Computed values

In4SiGeS2Te4 (space group Amm2), under 1.5 GPa pressure; r2SCAN meta-GGA (remark: doubtful: this method may have relaxed the cell to another structure than the given one); DOS within ~0.4 eV of EF 0.379 states/eV per atom
TiTa2V3N6 (space group P3m1); DFT (PBEsol); DOS within ~0.4 eV of EF 0.350 states/eV per atom; arithmetic mean of the Voigt and Reuss shear moduli 238.8 GPa; Young's modulus E in the Hill approximation 579.6 GPa; c11 621.2 GPa; c12 197.8 GPa; c13 135.8 GPa
L12 CrPt3 (space group Pm-3m); HISS; DOS within ~0.4 eV of EF 0.835 states/eV per atom; spin polarization P close to the Fermi level 43.97 %; maximum local spin moment 3.661 μ_B; vs lab value: ordered moment 2.88 μB (for Cr, polarized neutron diffraction)
W2TiMoTe8 (tungsten titanium molybdenum telluride) (space group P-6m2); BEEF-vdW; DOS within ~0.4 eV of EF 0.289 states/eV per atom
intermetallic Hf3ZrRh2 (space group P4/mmm), neutral zirconium on the hafnium site (13-fold site), 24-atom supercell; DFT-LDA; DOS within ~0.4 eV of EF 0.860 states/eV per atom
Zn2SnAs3 (zinc tin arsenide) (space group Cm), Cm-type ordering; r2SCAN meta-GGA; DOS within ~0.4 eV of EF 0.359 states/eV per atom; energy relative to the Cc ordering 8.714 meV atom⁻¹
Pd6SnTe2 (palladium tin telluride) (space group Cm); N12; DOS within ~0.4 eV of EF 0.466 states/eV per atom
Dy4Ir7Ge6 (dysprosium iridium germanide) (space group Im-3m); BEEF-vdW; DOS within ~0.4 eV of EF 1.259 states/eV per atom; spin polarization P close to the Fermi level -69.57 %; maximum local spin moment 4.603 μ_B
intermetallic MgTi2Sn (space group P4/mmm); DFT-LDA; DOS within ~0.4 eV of EF 1.032 states/eV per atom
VNbO4 (vanadium niobium oxide) (space group Pmma); DFT (PBEsol); DOS within ~0.4 eV of EF 0.335 states/eV per atom; spin polarization P close to the Fermi level 64.76 %; arithmetic mean of the Voigt and Reuss shear moduli 27.01 GPa; Young's modulus E in the Hill approximation 75.18 GPa; maximum local spin moment 1.244 μ_B; Hill-averaged Poisson ratio 0.391
Hf2Ta2V3C7 (hafnium tantalum vanadium carbide) (space group R3m), vanadium-site titanium (site 3 of 3), Ti doping level: 16.7%; r²SCAN+SOC; DOS within ~0.4 eV of EF 0.337 states/eV per atom
Sr4Au3Bi (space group I4/mmm), Pd substituting for Au (site 1 of 2), 1 in 15; HSE06 hybrid DFT; DOS within ~0.4 eV of EF 0.416 states/eV per atom
Sn3TeSe8 (space group R-3m); DFT-LDA; DOS within ~0.4 eV of EF 0.197 states/eV per atom
Nb2W2S5Se3 (space group Cm), neutral sulfur vacancy (site 5 of 5), 24-atom supercell; rVV10 (remark: doubtful: the average over energy may be far from the value at the Fermi level itself, and can even change the other way); DOS within ~0.4 eV of EF 0.253 states/eV per atom
Pt2Ni2AgIrAl6 (space group I4mm); HSE06 hybrid DFT; DOS within ~0.4 eV of EF 0.242 states/eV per atom; ω_max(Γ) of the simulation cell 362.6 cm^-1
Al2PAs (space group P-1); DFT (PBEsol); DOS within ~0.4 eV of EF 0.210 states/eV per atom